{"compound": "InO", "space_group": "I4/mmm", "method": "HSE06", "calculated energy gap [eV]": 1.6}
{"compound": "C8H7Cl2NO", "space_group": "P21/c, monoclinic", "method": "r2SCAN+rVV10", "calculated energy gap [eV]": 3.5}
{"compound": "AlNiGd3S7", "space_group": "P63, hexagonal", "method": "r2SCAN", "calculated energy gap [eV]": 1.6}
{"compound": "ThOS", "space_group": "P4/nmm, tetragonal", "system": "structure from r2SCAN relaxation", "expt.": "band gap 2.22 eV (single crystal, single-crystal optical absorption)", "method": "PBEsol with ACBN0's U's", "calculated energy gap [eV]": 1.6}
{"compound": "face-centered cubic Pd", "system": "[110] axis strained by +3.6%, remaining dimensions unchanged", "expt.": "unstrained Pd (Fm-3m): band gap 0 eV (a metal, no gap)", "method": "AM05", "calculated energy gap [eV]": 0.0}
{"compound": "C10H20MnO12", "space_group": "P-1", "method": "HSE06", "calculated energy gap [eV]": 4.2}
{"compound": "CuAsSe", "space_group": "Pnma", "method": "AM05", "calculated energy gap [eV]": 0.0}
{"compound": "Co2K3H9", "space_group": "P63/mmc, hexagonal", "method": "HSE06", "calculated energy gap [eV]": 3.9}